{"compound": "hexagonal Ta₄Ti₃", "space_group": "P6/mmm", "method": "rVV10", "cell volume per atom [Å3/atom]": 18}
{"compound": "hexagonal Nb₃AlN₂", "space_group": "P6₃/mmc", "method": "HISS", "cell volume per atom [Å3/atom]": 13}
{"compound": "trigonal Li₂SrSe₂", "space_group": "P-3m1", "method": "HSE06", "cell volume per atom [Å3/atom]": 23}
{"compound": "tetragonal TiAuAl₂", "space_group": "P4/mmm", "method": "r²SCAN+rVV10", "cell volume per atom [Å3/atom]": 16}
{"compound": "monoclinic ZnNiScO₄", "space_group": "C2/c", "method": "r²SCAN+U", "cell volume per atom [Å3/atom]": 11}
{"compound": "tetragonal NiRu₂B₂", "space_group": "P4/mbm", "method": "r2SCAN", "cell volume per atom [Å3/atom]": 10}
{"compound": "orthorhombic Ba₂RhPtBi₄", "space_group": "Amm2", "method": "r²SCAN+rVV10", "cell volume per atom [Å3/atom]": 30}
{"compound": "hexagonal MnAu₅", "space_group": "P-62m", "method": "r²SCAN+rVV10", "cell volume per atom [Å3/atom]": 17}
{"compound": "Fe6Si2B", "space_group": "P-62m", "method": "r2SCAN", "cell volume per atom [Å3/atom]": 11}
{"compound": "monoclinic Hg₂Te₂SeS₃", "space_group": "Cm", "method": "HSE06+D3", "cell volume per atom [Å3/atom]": 26}
{"compound": "trigonal La₂Pd₆Ga", "space_group": "P-3m1", "method": "r2SCAN", "cell volume per atom [Å3/atom]": 19}
{"compound": "Ba2AuAs", "space_group": "Fm-3m", "method": "GAM", "cell volume per atom [Å3/atom]": 35}
{"compound": "tetragonal In₈Se", "space_group": "I4/mmm", "method": "r²SCAN+rVV10", "cell volume per atom [Å3/atom]": 26}
{"compound": "rhombohedral cadmium gallium oxide (CdGa₂O₄)", "space_group": "R3m", "method": "r²SCAN+D3(BJ)", "cell volume per atom [Å3/atom]": 11}
{"compound": "tetragonal BaSr₃Sb₂O", "space_group": "I4mm", "method": "r²SCAN+rVV10", "cell volume per atom [Å3/atom]": 32}
{"compound": "monoclinic BaCF", "space_group": "C2/m", "system": "(001)-plane biaxial strain: +2.4%", "method": "r2SCAN", "cell volume per atom [Å3/atom]": 22}
{"compound": "tetragonal Hf₂RuN₃", "space_group": "I4/mmm", "method": "OFR2", "cell volume per atom [Å3/atom]": 11}
{"compound": "tetragonal lithium gallium disulfide (LiGaS₂)", "space_group": "I-42d", "experiment": "LiGaS2 (Pna21): volume 20.01 Å³/atom (diffraction)", "method": "SCAN+rVV10", "cell volume per atom [Å3/atom]": 20}
{"compound": "cubic Sc₆Al₂O", "space_group": "Fm-3m", "method": "LDA", "cell volume per atom [Å3/atom]": 18}
{"compound": "monoclinic strontium monoaluminate (SrAl₂O₄)", "space_group": "C2", "system": "(010)-plane biaxial strain: +0.75%", "experiment": "unstrained SrAl2O4 (P21): volume 13.71 Å³/atom (diffraction)", "method": "r2SCAN", "cell volume per atom [Å3/atom]": 14}
{"compound": "tetragonal Ag₂HgCl₄", "space_group": "I-42m", "method": "r²SCAN+rVV10", "cell volume per atom [Å3/atom]": 26}
{"compound": "tetragonal Ti₂Ru", "space_group": "I4/mmm", "method": "vdW-DF3-opt1", "cell volume per atom [Å3/atom]": 15}
{"compound": "Sr8Cu7CdF32", "space_group": "Immm", "method": "r²SCAN+U", "cell volume per atom [Å3/atom]": 14}
{"compound": "orthorhombic Cu₃WO₅", "space_group": "Pmma", "method": "r²SCAN+U", "cell volume per atom [Å3/atom]": 13}
{"compound": "tetragonal Ce₃Ta₂N₆", "space_group": "I4/mmm", "method": "r2SCAN", "cell volume per atom [Å3/atom]": 15}
{"compound": "nickel (Ni)", "experiment": "volume 10.94 Å³/atom (293 K, diffraction)", "method": "LAK", "cell volume per atom [Å3/atom]": 11}
{"compound": "orthorhombic La₂CoO₄", "experiment": "volume 13.50 Å³/atom (diffraction)", "method": "r2SCAN", "cell volume per atom [Å3/atom]": 14}
{"compound": "tetragonal Be₆Al₆C₃Se₅S₄", "space_group": "P-4m2", "method": "r2SCAN", "cell volume per atom [Å3/atom]": 16}
{"compound": "trigonal WTa₂S₂Se₂Te₂", "space_group": "P3m1", "method": "rVV10", "cell volume per atom [Å3/atom]": 23}
{"compound": "Mg2Ir2Ga3", "space_group": "C2/m", "system": "+1.2% biaxial strain in the (001) plane", "method": "r2SCAN", "cell volume per atom [Å3/atom]": 17}
{"compound": "orthorhombic Ba₃CaO₄", "space_group": "Cmmm", "method": "PBEsol+D3(BJ)", "cell volume per atom [Å3/atom]": 19}
{"compound": "orthorhombic CaV₂B₆", "space_group": "Immm", "method": "r2SCAN", "cell volume per atom [Å3/atom]": 10}